Computed values

Mo2ReSi6 (Fmmm) was studied in DFT-r2SCAN, where its formation enthalpy equals -0.40 eV per atom. Within DFT-PBEsol, SnRbSb (P3m1) is found to have a formation enthalpy of -0.33 eV per atom. Within DFT-r2SCAN, Al₂RhMn (P4/mmm) is found to have a formation enthalpy of -0.71 eV per atom. Within vdW-DF-cx, CaLiAs (Pnma) is found to have a formation enthalpy of -1.11 eV per atom. When CuCrO2 (delafossite 3R, R-3m) is measured, the formation enthalpy is -670.8 kJ/mol (powder, 298 K, third-law analysis of literature emf data with measured heat capacity). Within r²SCAN+U, copper(I) chromite (P6₃/mmc) is found to have a formation enthalpy of -1.76 eV per atom. HfSc₂Ge₇Te₁₂ (C2/m) was studied in r²SCAN+rVV10, where its formation enthalpy equals -0.45 eV per atom. Within DFT-r2SCAN, Co₃Zr₃Ge₃H₂ (P-62m) is found to have a formation enthalpy of -0.57 eV per atom. Sr2CaPt (Pnma) was studied in DFT-r2SCAN, where its formation enthalpy equals -0.57 eV per atom. Within DFT-r2SCAN, Zn5Ga (P-6m2) is found to have a formation enthalpy of 0.05 eV per atom. Ni₂NaP₃O₁₀ (P2₁/m) was studied in r²SCAN+U, where its formation enthalpy equals -2.23 eV per atom. IrFeTi₆ (I4/mmm) was studied in DFT-r2SCAN, where its formation enthalpy equals -0.30 eV per atom. Ga3AlP4 (P3m1) was studied in DFT-HSE06 (remark: doubtful: it includes the strain energy of another functional's geometry), where its formation enthalpy equals -0.56 eV per atom. Within DFT-PBEsol, Mn6NO (R-3) (remark: not the ground state; doubtful) is found to have a formation enthalpy of -0.31 eV per atom. Within DFT-r2SCAN, RhCu8 (I4/mmm) is found to have a formation enthalpy of 0.01 eV per atom. Within MACE-MPA-0 (machine-learned potential), IrPb2 (C2/m) is found to have a formation enthalpy of 0.16 eV per atom. Within DFT-r2SCAN, HfTaPd6 (P4/mmm) is found to have a formation enthalpy of -0.66 eV per atom. Li2Cd2PSb (R3m) was studied in DFT-PBEsol, where its formation enthalpy equals -0.39 eV per atom. Within DFT-r2SCAN, Sn₃InZr₅ (P6₃/mcm) is found to have a formation enthalpy of -0.60 eV per atom. Within DFT-PBEsol, Ga₂AgCuO₄ (P2/m) is found to have a formation enthalpy of -1.35 eV per atom. Measurements on YN (Fm-3m) find a formation enthalpy of -1.56 eV/atom (298 K). Within PET-OMat (a learned potential that was trained on PBE), at its own relaxed structure and not DFT's, rock-salt yttrium mononitride is found to have a formation enthalpy of -1.73 eV per atom. Zn₆Hf₆O (Fd-3m) was studied in DFT-r2SCAN, where its formation enthalpy equals -0.68 eV per atom. Within DFT-r2SCAN, a chemically disordered alloy of Ta₂.₅Nb₂.₅Si₃ (I4/mcm) is found to have a formation enthalpy of -0.70 eV per atom. Within DFT-PBEsol, SrGe₂Se₃ (P-3m1) is found to have a formation enthalpy of -0.78 eV per atom. Experimentally, CuGaTe2 (I-42d) has a formation enthalpy of -168.2 kJ/mol. Within r²SCAN+D3(BJ), CuGaTe2 (P-4m2) (remark: doubtful: it includes the strain energy of another functional's geometry) is found to have a formation enthalpy of -0.32 eV per atom. Within revPBE, M-type hexaferrite strontium ferrite is found to have a formation enthalpy of -1.26 eV per atom. Within DFT (LDA), Na₃RbCs₂As₂ (R-3m) is found to have a formation enthalpy of -0.35 eV per atom. CdAgGaSe2S (P1) was studied in r²SCAN+SOC (remark: doubtful: it includes the strain energy of another functional's geometry), where its formation enthalpy equals -0.62 eV per atom. Within DFT-PBEsol, Mg₂Si₂PAs₃ (C2) is found to have a formation enthalpy of -0.32 eV per atom. Ca2Mg2PAsI2 (P2/m) was studied in PET-MAD-S 1.6+D3(BJ) (machine-learned potential), where its formation enthalpy equals -1.38 eV per atom. Hf₄MgTe₈ (R-3m) was studied in r²SCAN+rVV10, where its formation enthalpy equals -0.93 eV per atom. Bi₃AsSe₃ (P2₁/m) was studied in r²SCAN+rVV10, where its formation enthalpy equals -0.27 eV per atom. In experiments on AlCu (η2, C2/m), the formation enthalpy is -39.9 kJ/mol, or -0.207 eV/atom. AlCu (P6/mmm) was studied in DFT-HSE06, where its formation enthalpy equals -0.14 eV per atom.